First-principles data

ScIn5 in Cmmm
functional: DFT-r2SCAN
formation energy per atom: -0.19 eV/atom

GeNb<sub>3</sub>O<sub>6</sub> in No. 193
functional: DFT-r2SCAN
formation energy per atom: -2.22 eV/atom

Ni<sub>11</sub>O<sub>12</sub> in No. 164
functional: DFT-r2SCAN
formation energy per atom: -1.12 eV/atom

BaZr(PO<sub>4</sub>)<sub>2</sub> in No. 147
functional: DFT-r2SCAN
formation energy per atom: -3.08 eV/atom

KZr<sub>2</sub>AsS<sub>2</sub> in No. 164
functional: DFT-r2SCAN
formation energy per atom: -1.62 eV/atom

NbSI<sub>3</sub> in No. 5
functional: r2SCAN+D4
formation energy per atom: -0.66 eV/atom

ZnP<sub>3</sub> in No. 59
functional: DFT-r2SCAN
formation energy per atom: -0.18 eV/atom

tetragonal lanthanum oxychloride in No. 129
functional: rVV10
formation energy per atom: -3.41 eV/atom
experiment: formation enthalpy = -993.7 kJ/mol (powder, 298 K)

SrCa<sub>15</sub>Bi<sub>32</sub>O<sub>64</sub> in No. 12
functional: r2SCAN+rVV10
formation energy per atom: -1.89 eV/atom

Ca6Mg2CN in P4/mmm, 1 + 1 superlattice
functional: DFT-r2SCAN
formation energy per atom: -0.19 eV/atom

cubic inverse perovskite Sr<sub>3</sub>SiO
functional: DFT (LDA)
formation energy per atom: -1.49 eV/atom

La3Al2Ge4 in C2/m
functional: DFT-r2SCAN
formation energy per atom: -0.74 eV/atom

V<sub>3</sub>AsTe<sub>3</sub> in No. 176
functional: DFT-r2SCAN
formation energy per atom: -0.56 eV/atom

Ta<sub>2</sub>WS<sub>2</sub>Se<sub>4</sub> in No. 156
functional: HSE06+D3(BJ)
remark: doubtful: it includes the strain energy of another functional's geometry
formation energy per atom: -0.87 eV/atom

ScNbB<sub>4</sub> in No. 71
functional: DFT-r2SCAN
formation energy per atom: -0.95 eV/atom

Zr<sub>2</sub>CoPt<sub>3</sub>Si<sub>4</sub> in No. 115
functional: DFT-r2SCAN
formation energy per atom: -0.95 eV/atom